barium copper titanium fluoride (Ba₂CuTi₂F₁₄) in C2/c, No. 15 was studied in r²SCAN+U, where its distance to the convex hull equals 56 meV per atom and its ρ equals 4.21 g/cm3. Within DFT (r2SCAN), Y8Ge3PSe4 in R-3m is found to have an incompressibility of 75 GPa. Within r²SCAN+rVV10, C12H13ClN2O4 in P-1 is found to have a distance to the convex hull of 181 meV per atom, a cohesive energy Ec of 4.92 eV atom⁻¹ and a ρ of 1.61 g/cm3. barium technetium oxide (BaTcO₃) in Pm3̄m, No. 221 was studied in hybrid DFT (HSE06), where its calculated minimum vertical gap between the valence and conduction bands equals 2.75 eV. βII-Li₃VO₄ (at 300 kelvin) was studied in DFT (r2SCAN), where its cutoff frequency for 50% of the phonon heat transport equals 92 1/cm and its cutoff frequency for 90% of the phonon heat transport equals 216 1/cm. potassium scandium sulfide (KScS₂) in R3̄m, No. 166 was studied in DFT (r2SCAN), where its magnitude of the Sc quadrupole coupling constant equals 2.98 MHz, its highest ν_NQR(Sc) equals 0.638 MHz, its EFG tensor eigenvalue Vzz for S equals -0.45 ×10²¹ V/m², its quadrupole asymmetry parameter for sulfur equals 0.00, its magnitude of the S quadrupole coupling constant equals 0.748 MHz and its highest ν_NQR(S) equals 0.374 MHz. Within r²SCAN+rVV10, the (10-1) surface of TcSbO2F8 in P21/c (ending in O (out of OF2) over O, F (out of OF2), Tc (out of TcF), 2 F, F, 2 F, F (out of TcF), OF (out of OF2), Sb, O, Sb, 2 F (out of OF2) and TcF) is found to have a perpendicular relaxation of the outermost oxygen atoms away from the slab's central plane of -0.10 angstrom. Nb₄GaSiC₂ in P6̄m2, No. 187 was studied in DFT (r2SCAN), where its EFG tensor eigenvalue Vzz for Ga equals -13.3 ×10²¹ V/m², its quadrupole asymmetry parameter for gallium equals 0.00, its magnitude of the Ga quadrupole coupling constant equals 55.1 MHz, its highest ν_NQR(Ga) equals 27.5 MHz, its EFG tensor eigenvalue Vzz for Si equals -5.33 ×10²¹ V/m² and its quadrupole asymmetry parameter for silicon equals 0.00. strontium tantalum nitride (Sr₂TaN₃) in Cmc2₁, No. 36 was studied in DFT (r2SCAN), where its elastic constant C11 equals 140 GPa, its elastic constant C12 equals 84.0 GPa, its elastic constant C13 equals 63.5 GPa, its elastic constant C22 equals 147 GPa, its elastic constant C23 equals 74.0 GPa and its elastic constant C33 equals 105 GPa. Cu₂HgSnSe₂Te₂ in P1, No. 1 was studied in DFT (PBEsol), where its atomic volume equals 26.8 Å^3/atom. Within r²SCAN+rVV10 with HSE06 band edges, Cmcm MgTi2O5(001) on Pm-3m SrTiO3(100) is found to have a valence band offset Ev(MgTi₂O₅) − Ev(SrTiO₃) of -0.437 eV and a conduction band offset Ec(MgTi₂O₅) − Ec(SrTiO₃) of 0.678 eV. Within WC, iridium gallium germanide (IrGaGe₂) in Cmcm, No. 63 is found to have a D(E) averaged from about 0.2 eV below to about 0.2 eV above EF of 0.211 states/eV per atom. CoNi2Pt in I4/mmm was studied in r²SCAN + spin-orbit coupling, where its local orbital moment on Ni for spin quantisation along the c axis equals 0.048 Bohr magnetons, its local orbital moment on Pt for spin quantisation along the c axis equals 0.109 Bohr magnetons and its orbital magnetic moment of platinum with spins along the a axis equals 0.129 Bohr magnetons. Ge in P6/mmm, No. 191 was studied in hybrid DFT (HSE06), where its atomic volume equals 18.8 Å^3/atom. Measurements on Ge (Fd-3m) find a volume of 22.63 Å³/atom (298 K, diffraction). Within r²SCAN+U, Fe₂Ge₃O₈ in C2/m, No. 12 is found to have an energy offset ΔE to the next same-spin valence band of 0.00 eV. Within hybrid DFT (HSE06), Heusler Ru₂MnSi is found to have a ΔEf of -0.62 eV atom⁻¹. The (211) surface of BaSiSb2 in I-42d was studied in r²SCAN+rVV10, where its surface formation energy equals 0.60 J m⁻². Within DFT (r2SCAN), Ti4RuZn3 in P4/mmm is found to have a Ti 3d partial density of states at the Fermi level per eV per Ti atom of 0.55, a Ru 4d partial density of states at the Fermi level per eV per Ru atom of 0.092 and a Zn 3d partial density of states at the Fermi level per eV per Zn atom of 0.008. The 119Sn Mössbauer resonance in Pd-Au-Sn compound PdAuSn₄ in P4/mmm, No. 123 was studied in DFT (r2SCAN), where its isomer shift at Sn nuclei (CaSnO₃ or SnO₂ standard) equals 2.43 mm/s, its quadrupole splitting (QS) at the Sn site equals 0.44 mm/s, its EFG tensor eigenvalue Vzz for Sn equals -4.69 ×10²¹ V/m² and its quadrupole asymmetry parameter for tin equals 0.92. Within DFT (r2SCAN), a (103̄)-oriented surface of Sr-Rh compound Sr₁₃Rh₂ in P1̄, No. 2 (Sr termination above Sr₁₁Rh₂) is found to have a surface formation energy of 0.41 J m⁻². Zr12ZnIn3 in P4/mmm was studied in DFT (r2SCAN), where its elastic shear modulus equals 52.8 GPa, its E-modulus equals 134 GPa, its Poisson ratio (ν) equals 0.27, its ρ equals 7.16 g/cm3, its B equals 99.0 GPa and its universal elastic anisotropy index equals 0.64. Within DFT (r2SCAN), the Sr-Au-Ga compound Sr₅Au₂Ga in I4/mcm, No. 140 is found to have an incompressibility of 29 GPa. InAl2N3 in Cc (on the lattice of GaAl2N3) was studied in DFT (PBEsol), where its lowest zone-centre optic mode frequency (negative when imaginary) equals 109.8 1/cm, its mean electronic dielectric constant ε∞ equals 5.316 and its n_avg (long-wavelength limit, mean over directions) equals 2.306. a (100)-oriented CaCu₂GeSe₄ surface in I4̄2m, No. 121 (9.1 Å thick layer) was studied in HSE12s, where its surface electron affinity (EA) equals 3.76 eV. Within r²SCAN shifted to the HSE06 gap, HgRuF6 in P-1 is found to have an index of refraction at 589 nm along a principal axis tilted 38° from a of 1.91, a 589 nm refractive index along an indicatrix axis inclined at 34° to b of 2.04 and a n at 589 nm along the indicatrix axis 38° from the crystallographic c axis of 2.68. Sr6MgW4O18 in P1 was studied in r²SCAN+U, where its EFG tensor eigenvalue Vzz for Mg equals -2.07 ×10²¹ V/m², its quadrupole asymmetry parameter for magnesium equals 0.88, its magnitude of the Mg quadrupole coupling constant equals 9.95 MHz and its highest ν_NQR(Mg) equals 2.68 MHz. Within DFT (r2SCAN), copper manganese chromium sulfide (CuMnCrS₄) in Imma, No. 74 (at 300 kelvin) is found to have a third-order anharmonic force in classically sampled thermal configurations as a percent of the harmonic force of 17, a four-phonon scattering as a percentage of all scattering of heat-carrying phonons of 5 and a percent of lattice heat conduction due to interband phonon tunneling of 2. W substituting for V in TiVMo6 in P4/mmm (1 in 4) was studied in DFT (PBEsol), where its D(E) averaged from about 0.4 eV below to about 0.4 eV above EF equals 0.613 states/eV per atom. Within DFT (PBEsol), zinc on the cobalt site (Zn_Co) (site 1 of 3) in Ti-Ru-Ir-Co compound TiRu₂IrCo₄ in C2/m, No. 12 (1/16 substitution) is found to have a D(E) averaged from about 0.4 eV below to about 0.4 eV above EF of 1.266 states/eV per atom, a spin polarisation near the Fermi level of -2.15 %, a net μ_spin per cell of 3.601 Bohr magnetons and a maximum site-projected spin moment of 0.443 Bohr magnetons. Within PET-OMAD-S (machine-learned potential), Hg₄Zn₃Se₂Te₅ in R3m, No. 160 (+1.6% (112̄0) biaxial strain) is found to have a lowest zone-centre optic mode frequency (negative when imaginary) of 14.92 1/cm. TiPoO4 in P2/c was studied in r²SCANh, where its atomic volume equals 11.8 Å^3/atom. Within DFT (r2SCAN), palladium platinum antimonide (PdPtSb) in Pnma, No. 62 is found to have an average Pd Bader charge of -0.16 e, an average Pt Bader charge of -0.61 e and an average Sb Bader charge of 0.77 e.